Q: What does DFT-r2SCAN give for CaLaPd (space group P21/c, monoclinic)?
A: The Ca 3d projected DOS at the Fermi level (states/eV per Ca atom) is 0.54, the La 5d projected DOS at the Fermi level (states/eV per La atom) is 1.30, the La 4f projected DOS at the Fermi level (states/eV per La atom) is 0.10 and the Pd 4d projected DOS at the Fermi level (states/eV per Pd atom) is 0.11.

Q: What does BEEF-vdW give for L11 PdAg (space group R-3m, rhombohedral)?
A: The average volume per atom is 17.0 A^3/atom.

Task: estimate the HSE06 with spin–orbit coupling result for holes in CuAl(SO4)2 (space group C2/m) (remark: The holes are so heavy that they may hop rather than move in bands, which the calculation assumes).
Answer: largest ratio of power factor to scattering time at 300 K 6.2 ×10¹⁰ W/(m K² s), largest ratio of power factor to scattering time at 600 K 4.4 ×10¹⁰ W/(m K² s) and largest ratio of power factor to scattering time at 900 K 3.2 ×10¹⁰ W/(m K² s)

Q: What does DFT-PBEsol give for BaCuZnAs2 (space group I-4m2)?
A: The average volume per atom is 20.9 A^3/atom.

Q: What does DFT-PBEsol give for a neutral N-on-Cu antisite defect (NCu) in Ca2CuN2 (space group I4/mmm, tetragonal) (25-site supercell, all Δμ = 0 relative to the elemental phases)?
A: The formation energy E_f is -0.88 eV.

Task: estimate the r2SCAN+D3(BJ) result for PGaSO6 (space group P312).
Answer: frequency of the lowest Γ-point optical mode (negative values denote imaginary frequencies) -428.9 cm-1

Q: What does MACE-MPA-0 (machine-learned potential) give for Lu2BiO2 (space group I4/mmm)?
A: The average volume per atom is 19.0 A^3/atom.

Q: What does DFT-HSE06 give for Na2PdP2O7 (space group C2/c, monoclinic)?
A: The calculated minimum direct band gap is 3.74 eV and the calculated Eg^SOC is 3.65 eV.

Q: What does r2SCAN+rVV10 give for ordered Sn0.25Ge0.75Te (space group R3m, rhombohedral)?
A: The slope of ω(P) for the highest-energy phonon is -6.6 cm-1/GPa, the mode gamma of the highest-energy phonon is -1.40, the minimum mode Grüneisen parameter for frequencies at or above 50 cm-1 is -1.5 and the K0 is 32 GPa.
As measured, Sn0.25Ge0.75Te (alloy, R3m) has a bulk modulus of 34 GPa (resonant ultrasound spectroscopy at room temperature).

Task: estimate the HSE06 with spin–orbit coupling result for WSe2 (space group P63mc).
Answer: number density of carriers of each sign without doping at 900 K 2e+16 cm^-3

Task: estimate the DFT-r2SCAN result for Mg2SnSiP4 (space group I-4, tetragonal) (at a temperature of 600 K).
Answer: frequency at 50% cumulative lattice thermal conductivity 51 cm-1 and frequency at 90% cumulative lattice thermal conductivity 155 cm-1

Task: estimate the MACE-MPA-0 (machine-learned potential) result for Ba2HgMoO6 (space group Fm-3m).
Answer: longitudinal sound velocity vl (polycrystalline) 4.552 km s⁻¹, aggregate shear-wave velocity VS 2.112 km s⁻¹ and ΘD (elastic) 282.8 K

Task: estimate the DFT-r2SCAN result for WFe6Al5 (space group Cmmm, orthorhombic).
Answer: W 5d projected DOS at the Fermi level (states/eV per W atom) 0.20, Fe 3d projected DOS at the Fermi level (states/eV per Fe atom) 0.85 and Al 3p projected DOS at the Fermi level (states/eV per Al atom) 0.093

Q: What does AM05 give for a neutral Sb-site vacancy (VSb) in Mg2Pt5Sb (space group Pbam, orthorhombic) (32-atom simulation cell)?
A: The near-Fermi-level density of states (DOS, window half-width ≈ 0.4 eV) is 0.332 states/eV per atom.

Task: estimate the DFT-HSE06 result for Ca3Cr2Si4O14 (space group C2/c, monoclinic).
Answer: calculated minimum direct band gap 4.33 eV

Task: estimate the DFT-r2SCAN result for TlCu4S3 (space group P4/mmm, tetragonal).
Answer: shear modulus G 18 GPa and E 49 GPa

Task: estimate the r2SCAN+rVV10 result for Ba3Al2Se6 (space group C2/c, monoclinic).
Answer: hole eff. mass (3° from c) 0.65 mₑ, hole effective mass along the b axis 2.3 mₑ and hole effective mass at 3° from the a* axis 3.6 mₑ

Q: What does DFT-r2SCAN give for the (011) surface of Sc2FeRu2Al (space group Cmcm, orthorhombic)?
A: The surface energy is 2.03 J/m².

Task: estimate the DFT-r2SCAN result for SrCaNF (space group R3m, rhombohedral).
Answer: rate of change of the band gap with pressure 62.5 meV/GPa, calculated derivative of the band gap with respect to ln V -4.07 eV, calculated aV (lowest direct gap) -4.16 eV and bulk modulus 65.0 GPa

Q: What does MACE-MPA-0 (machine-learned potential) give for MgY4Se7 (space group Cm, monoclinic) ([010] axis strained uniaxially by +1%)?
A: The strain energy per atom is 0.761 meV per atom and the uniaxial stress σ (positive in tension) is 0.952 GPa.

Q: What does DFT-r2SCAN give for Mg6Pd3Sn (space group Cmmm)?
A: The D_calc is 5.02 g/cm3, the energy relative to the most stable decomposition products is 52 meV per atom, the cohesive energy (E_coh) is 3.05 eV/atom and the N(EF) is 0.29 per eV per atom.

Q: What does r2SCAN+SOC give for Pt5Au (space group P4/mmm, tetragonal) (biaxial ε∥ = -2.4%, (001) plane)?
A: The near-Fermi-level density of states (DOS, window half-width ≈ 0.2 eV) is 1.207 states/eV per atom and the mean in-plane stress σ∥ (positive = tensile) is -6.304 GPa.

Q: What does HSE06 with spin–orbit coupling give for hole transport in BaLaAuSeS2 (space group Cmcm, orthorhombic)?
A: The thermopower S with 1e+18 carriers/cm³ at 300 K is 499 μV/K, the thermopower S with 1e+19 carriers/cm³ at 300 K is 307 μV/K, the thermopower S with 1e+20 carriers/cm³ at 300 K is 154 μV/K and the thermopower S with 1e+21 carriers/cm³ at 300 K is 58 μV/K.

Task: estimate the DFT-PBEsol result for ZnIn2SnP4 (space group I-42m, tetragonal).
Answer: ΘD (elastic) 318.8 K

Task: estimate the r2SCAN and r2SCAN+rVV10 result for BaSrMgP2 (space group Cmc21).
Answer: highest polar LO phonon frequency 357 cm-1

Task: estimate the DFT-r2SCAN result for CaMgGa2 (space group P4/mmm, tetragonal).
Answer: optical reflectivity R at 450 nm 50 %, optical reflectivity R at 550 nm 74 %, optical reflectivity R at 633 nm 82 % and optical reflectivity R at 650 nm 82 %

Task: estimate the r2SCAN+rVV10 with HSE06 band edges result for the cubic BaO (100)/cubic KMgF3 (100) heterojunction.
Answer: valence band lineup (BaO measured from KMgF3) 3.99 eV and conduction band lineup (BaO measured from KMgF3) -2.58 eV

Task: estimate the r2SCAN shifted to the HSE06 gap result for Y2AmF8 (space group C2/m).
Answer: n (λ = 589 nm, E at 6° to c) 1.66, refractive index at 589 nm for light polarized almost perpendicular to the bc plane 1.67 and refractive index nb at 589 nm 1.67

Q: What does DFT-r2SCAN give for CuAu12Zn3 (space group P4/mmm, tetragonal)?
A: The interband part of Im ε(ω) at a photon energy of 3 eV is 9.8 and the interband part of Im ε(ω) at a photon energy of 5 eV is 4.7.

Q: What does DFT-r2SCAN give for LuGa(BO3)2 (space group R-3, rhombohedral)?
A: The in-plane (ab) hole effective mass is 1.6 mₑ and the mh* along c is 4.7 mₑ.

Task: estimate the r2SCAN+rVV10 result for BaSrMgAsP (space group Cmc21, orthorhombic).
Answer: density of states effective mass for electrons 0.47 mₑ, electron effective density of states (Nc) at 300 K 8.2e+18 cm^-3, CB1–CB2 separation 1.00 eV, mh* 0.69 mₑ, density-of-states mass md* for holes 0.81 mₑ and valence-band effective DOS at 300 K 1.8e+19 cm^-3

Task: estimate the DFT-HSE06 result for a randomly mixed alloy of HfSe1.125S1.875 (space group P21/m, monoclinic).
Answer: calculated bandgap 1.69 eV